Experimental results

Measurements on Cs2SiF6 (K2PtCl6 type (J1_1), Fm-3m, Z = 4) yield a volume of the unit cell of 702.6 Å³. Measurements on RbIO4 (scheelite type, I41/a, 24 atoms per cell) yield a volume of the unit cell of 457.4 Å³. By experiment, one obtains for KAs4BrO6 (P6/mmm, Z = 1, diffraction) a volume of the unit cell of 214.9 Å³. By experiment, one obtains for Cu2O (cubic cuprite, Pn-3m, Z = 2, single crystal, 300 K, single-crystal synchrotron XRD) a volume of the unit cell of 78.04 Å³. By experiment, one obtains for Cs2LiGdCl6 (elpasolite (cubic K2NaAlF6 type), Fm-3m, 40 atoms per cell, powder X-ray diffraction) a volume of the unit cell of 1169 Å³. Measurements on Cs3SrBiP4O14 (P212121, Z = 4, 293 K, diffraction) yield a volume of the unit cell of 1598 Å³. By experiment, one obtains for NaSn2 (C2/m, 48 atoms per cell, 150 K, diffraction) a volume of the unit cell of 1388 Å³. Measurements on Si3N4 (P31c, 28 atoms per cell) yield a volume of the unit cell of 292.4 Å³. Measurements on Zr(MoO4)2 (Pmn21, 22 atoms per cell, 295 K, time-of-flight neutron powder diffraction) yield a volume of the unit cell of 393.1 Å³. By experiment, one obtains for ErPdSn (Fe2P type, P-62m, 9 atoms per cell) a volume of the unit cell of 188.4 Å³. By experiment, one obtains for AuZn3 (γ2 cP32, Pm-3n, Z = 8) a volume of the unit cell of 493 Å³. Measurements on CsH (rock salt, Fm-3m, 8 atoms per cell, X-ray diffraction) yield a volume of the unit cell of 259.2 Å³. Measurements on Fe2MoB4 (Immm, 14 atoms per cell, single crystal, 293 K, single-crystal X-ray diffraction) yield a volume of the unit cell of 118 Å³. By experiment, one obtains for LaMn3Ni2 (P6/mmm, Z = 3, diffraction) a volume of the unit cell of 307.7 Å³. By experiment, one obtains for ReSi2 (tetragonal, I4/mmm, 6 atoms per cell) a volume of the unit cell of 75.1 Å³. Measurements on CoI2 (CdI2 type, P-3m1, Z = 1) yield a volume of the unit cell of 90.31 Å³. Measurements on BiSBr (Pnma, Z = 4, diffraction) yield a volume of the unit cell of 312 Å³. Measurements on Rb5Hg19 (defect BaAl4 type, tetragonal, I4/m, 48 atoms per cell) yield a volume of the unit cell of 1405 Å³. Measurements on CuFeS2 (chalcopyrite, I-42d, 16 atoms per cell) yield a volume of the unit cell of 291.8 Å³. By experiment, one obtains for Sn5B2Ir6 (P-62m, 13 atoms per cell, diffraction) a volume of the unit cell of 210.3 Å³. Measurements on Li2BiAu (F-43m, Z = 4, diffraction) yield a volume of the unit cell of 294.1 Å³. By experiment, one obtains for USnPd (CaIn2 type, P63/mmc, Z = 2, X-ray diffraction) a volume of the unit cell of 134.4 Å³. Measurements on NpO2 (fluorite, Fm-3m, Z = 4) yield a volume of the unit cell of 160.6 Å³. Measurements on Tl5SbO5 (Cmc21, Z = 8, diffraction) yield a volume of the unit cell of 1718 Å³. Measurements on Mg3Ag (P63/mmc, 8 atoms per cell) yield a volume of the unit cell of 160.7 Å³. By experiment, one obtains for Rb5Li6B11O22 (C2, 88 atoms per cell, 153 K, diffraction) a volume of the unit cell of 1086 Å³. Measurements on Re2Te5 (Pbca, Z = 12, diffraction) yield a volume of the unit cell of 2390 Å³. Measurements on La4S3N2 (Pnnm, 18 atoms per cell, single crystal, single-crystal X-ray diffraction) yield a volume of the unit cell of 416.1 Å³. By experiment, one obtains for Sc2Se3O12 (P21/c, Z = 4, diffraction) a volume of the unit cell of 1021 Å³. Measurements on GdRh3C (cubic perovskite, Pm-3m, 5 atoms per cell, 13 K, powder XRD) yield a volume of the unit cell of 70.67 Å³. Measurements on CsI (CsCl type, Pm-3m, Z = 1, 288 K) yield a volume of the unit cell of 94.88 Å³. By experiment, one obtains for In2Pt (Fm-3m, 12 atoms per cell, diffraction) a volume of the unit cell of 257.7 Å³.